DFT results

SiC:H glass (56 at.% Si, 10 at.% C and 34 at.% H, 2.097 g/cc)
functional: r2SCAN+rVV10
remark: a learned potential made the glass; the alloy has partly unmixed; this method failed its lab check; its conductivities tend to be low
600 K thermal conductivity by the Allen-Feldman (AF) method: 0.620 W/(m·K)

monoclinic C4H6CoO6 (P21/c)
functional: r2SCAN+U+rVV10
net spin moment: 0.00 μB/atom

hexagonal Sn3CuNb5 (P63/mcm)
functional: r2SCAN meta-GGA
product of resistivity and electron mean free path along the least favourable axis: 32.2 ×10⁻¹⁶ Ω m²

orthorhombic Au3AsSe4 (Pmn21)
functional: r2SCAN+rVV10
enthalpy of formation: 0.04 eV atom⁻¹

(1 0 1)-oriented tetragonal Ca4OF6 surface (P42/nmc)
functional: r2SCAN meta-GGA
surface energy per unit area: 0.72 J/m2

high-temperature germanium(IV) sulfide
functional: revPBE
remark: it relaxed far from the starting structure
lattice constant a: 6.983 Å
b: 16.961 Å
lattice constant c: 16.628 Å
unit-cell angle β: 93.39 deg
measured: a = 6.695, b = 16.037, c = 11.423 Å (monoclinic layered, single crystal, 300 K, single-crystal X-ray diffraction, on the paper's own axes)

orthorhombic Zn3Pd4La2 (Cmce)
functional: r2SCAN meta-GGA
electric field gradient V_zz at La: -3.37 ×10²¹ V/m²
EFG asymmetry parameter η at the La site: 0.89
magnitude of the La quadrupole coupling constant: 16.8 MHz
highest-frequency La NQR line: 3.29 MHz

hexagonal Fe12Y2P7 (P-6)
functional: r2SCAN meta-GGA
net spin moment: 0.00 μB/atom

chalcopyrite CuGaTe2 (I-42d), holes
functional: HSE06 + spin-orbit coupling
Seebeck coefficient at 900 K and a carrier concentration of 1e+18 cm⁻³: 587 μV/K
Seebeck coefficient at 900 K and a carrier concentration of 1e+19 cm⁻³: 392 μV/K
Seebeck coefficient at 900 K and a carrier concentration of 1e+20 cm⁻³: 208 μV/K
Seebeck coefficient at 900 K and a carrier concentration of 1e+21 cm⁻³: 83 μV/K

CdSn2F6·6H2O (P-1)
functional: r2SCAN+rVV10
enthalpy of formation: -1.53 eV atom⁻¹

orthorhombic NiNbTa (Fddd)
functional: r2SCAN meta-GGA
electronic density of states at the Fermi level N(E_F): 1.15 per eV per atom

cubic AlMo6Ge (Pm-3)
functional: r2SCAN meta-GGA
N(E) within ~0.4 eV of E_F: 0.449 states/eV per atom
maximum phonon frequency at Γ (simulation cell): 351.6 cm-1
alloy formation enthalpy from the Pm-3n parent compounds Mo3Ge and Mo3Al: -14.08 meV atom⁻¹

CaMg6ZnO8 (P4/mmm)
functional: r2SCAN meta-GGA
number of 3d electrons per zinc atom in filled states: 9.9
barycentre of the filled part of the Zn 3d band referenced to the valence band edge E_v: -4.64 eV
number of 2p electrons per oxygen atom in filled states: 5.5
barycentre of the filled part of the O 2p band referenced to the valence band edge E_v: -2.67 eV

monoclinic Nb3Rb2F9 (C2/m)
functional: r2SCAN meta-GGA
energy above the convex hull: 0.0 meV atom⁻¹
cohesive energy: 5.08 eV atom⁻¹
D_calc: 4.17 g/cm^3

monoclinic LaRaBr4 (C2/c)
functional: r2SCAN+rVV10
number of 5d electrons per lanthanum atom in filled states: 1.8
La 5d-band center vs. E_F (occupied states): -3.99 eV
number of 4f electrons per lanthanum atom in filled states: 0.2
La 4f-band center vs. E_F (occupied states): -3.02 eV
number of 4p electrons per bromine atom in filled states: 5.5
Br 4p-band center vs. E_F (occupied states): -5.93 eV

monoclinic BaSe2 (barium diselenide) (C2/c), n-type carriers
functional: r2SCAN + spin-orbit coupling
remark: The undoped crystal's own electrons and holes change the coefficient by 10 μV/K or more up to 10¹⁸ per cm³ at 900 K, and the second set's often at heavier doping and lower temperature too. Those values hang on the gap, and on giving electrons and holes the same relaxation time. r2SCAN usually makes a gap too narrow. HSE06 gives these bands a gap of 1.58 eV
Seebeck coefficient at 300 K and a carrier concentration of 1e+18 cm⁻³: -611 μV/K
Seebeck coefficient at 300 K and a carrier concentration of 1e+19 cm⁻³: -422 μV/K
Seebeck coefficient at 300 K and a carrier concentration of 1e+20 cm⁻³: -254 μV/K
Seebeck coefficient at 300 K and a carrier concentration of 1e+21 cm⁻³: -79 μV/K

orthorhombic TaLi4N3 (Ibca)
functional: r2SCAN meta-GGA
Ta–N nearest-neighbor distance: 1.90 Å
Li–N nearest-neighbor distance: 2.01 Å

monoclinic CuAg2SiSSe3 (Cm)
functional: r2SCAN meta-GGA
D_calc: 5.325 g/cm^3
mean nearest-neighbour distance: 2.308 Å
lattice constant a: 7.610 Å
b: 7.796 Å
lattice constant c: 7.153 Å
interaxial angle β in the conventional cell: 122.1 deg

W(110) on SrF2(110) (fluorite structure)
functional: r2SCAN+rVV10
remark: this method failed a lab check: a work of adhesion's change between two substrates
W_sep: 0.58 J/m2
work of adhesion (capped at twice the metal surface energy): 0.58 J/m2
contact angle θ: 148 deg

monoclinic Ta7W3 (C2/m)
functional: r2SCAN meta-GGA
mean atomic volume: 17.3 Å³/atom

triclinic VO2 (vanadium dioxide) (P-1), (1 0 0) surface plane, film 9.2 angstroms in thickness
functional: DFT (PBEsol)
surface energy per unit area: 0.50 J/m2

hexagonal V5Si3B (P63/mcm)
functional: r2SCAN meta-GGA
modulus of rigidity: 155 GPa
Young's modulus: 376 GPa
Poisson's ratio: 0.21
D_calc: 5.43 g/cm^3
bulk modulus B: 218 GPa
A_U: 0.01

tetragonal Zn2ZrSc (P4/mmm)
functional: MS1
computed band-gap energy: 0.00 eV

tetragonal Th5NiSe4 (I4/m)
functional: r2SCAN+rVV10
absorption cross section per unit volume of a small sphere in water from 400 to 700 nm: 26 μm²/μm³
absorption cross section per unit volume of a small sphere in water from 700 to 1350 nm: 6.7 μm²/μm³

(1 0 0)-oriented tetragonal InCuSiTe4 surface (I-4)
functional: r2SCAN+rVV10
surface ionization potential: 5.21 eV

orthorhombic Be3ZnSe4 (Amm2)
functional: r2SCAN+rVV10
incompressibility: 77 GPa

trigonal MnI2 (manganese iodide) (P-3m1)
functional: r2SCAN+U+rVV10
Pugh ratio (K/G): 1.78
speed of longitudinal sound waves: 2.58 km s⁻¹
transverse sound velocity: 1.46 km s⁻¹
Debye velocity: 1.63 km s⁻¹
Debye temperature: 150 K
amorphous limit of the lattice thermal conductivity: 0.29 W/(m·K)

Pm-3m MgAu(110) on Pm-3m MgAg(110)
functional: r2SCAN+rVV10
W_sep: 2.20 J/m2
smallest cross-interface atomic separation: 2.76 Å
contact potential difference Φ(film) − Φ(substrate): 0.00783 eV

monoclinic YPS4 (yttrium thiophosphate) (C2/m)
functional: r2SCAN+rVV10
mean atomic volume: 24.8 Å³/atom
measured: YPS4 (I41/acd): volume = 22.47 Å³/atom (diffraction)

monoclinic DyP5 (P21/m)
functional: r2SCAN meta-GGA
elastic constant C11: 116 GPa
elastic constant C12: 38.8 GPa
elastic constant C13: 35.1 GPa
elastic constant C22: 179 GPa
elastic constant C23: 36.7 GPa
elastic constant C33: 150 GPa

monoclinic CaSbF5 (Cc)
functional: r2SCAN meta-GGA
energy above the convex hull: 61 meV atom⁻¹
cohesive energy: 4.46 eV atom⁻¹
D_calc: 3.67 g/cm^3
formation energy per atom including spin-orbit coupling: -3.169 eV atom⁻¹

cubic Al4ScY (F-43m)
functional: DFT (PBEsol)
enthalpy of formation: -0.52 eV atom⁻¹